DFT results

Task: estimate the MACE-MPA-0 (machine-learned potential) result for Ag2Al (space group Cmc21).
Answer: lowest zone-center optical phonon frequency (negative if imaginary) 53.11 cm-1

Q: What does PET-OMat-S (machine-learned potential) give for Zn<sub>4</sub>CoMn (space group P4/mmm) (uniaxial [100] strain of -3%, laterally clamped)?
A: The lowest zone-center optical phonon frequency (negative if imaginary) is 77.98 cm-1.

Q: What does PET-OMat-S (machine-learned potential) give for Sr2AgP (space group R-3m)?
A: The lowest zone-center optical phonon frequency (negative if imaginary) is 60.28 cm-1, the direction-averaged lattice contribution to the thermal conductivity at room temperature is 0.788 W m⁻¹ K⁻¹, the in-plane (⊥ c) lattice thermal conductivity at room temperature is 0.856 W m⁻¹ K⁻¹, the c-axis phonon thermal conductivity κ<sub>ph</sub> at room temperature is 0.652 W m⁻¹ K⁻¹ and the direction-averaged lattice contribution to the thermal conductivity at room temperature with every element isotopically pure is 0.789 W m⁻¹ K⁻¹.

Task: estimate the r2SCAN+D3(BJ) result for Hf3Se4Te2 (space group C2/m) (-3% biaxial strain in the (100) plane).
Answer: lowest zone-center optical phonon frequency (negative if imaginary) 52.32 cm-1

In experiments on InAlP2 (alloy, F-43m), the refractive index is 2.9251 (film, at 1735.21 nm, spectroscopic ellipsometry at 1.735 µm).
Q: What does DFT (PBEsol) give for InAlP2 (space group R3m)?
A: The lowest zone-center optical phonon frequency (negative if imaginary) is 46.26 cm-1, the ⟨ε<sub>∞</sub>⟩ is 9.504 and the zero-frequency electronic refractive index (directional average) is 3.083.

Q: What does DFT (PBEsol) give for NaAgAl2S4 (space group I-4) (+1% biaxial strain in the (001) plane)?
A: The lowest zone-center optical phonon frequency (negative if imaginary) is 56.78 cm-1.

Q: What does r2SCAN meta-GGA give for Cr6AlGe (space group Pm-3)?
A: The lowest zone-center optical phonon frequency (negative if imaginary) is 166.3 cm-1.

Task: estimate the MACE-MPA-0 (machine-learned potential) result for Hg<sub>7</sub>S<sub>3</sub>Te<sub>4</sub> (space group Imm2).
Answer: lowest zone-center optical phonon frequency (negative if imaginary) 16.68 cm-1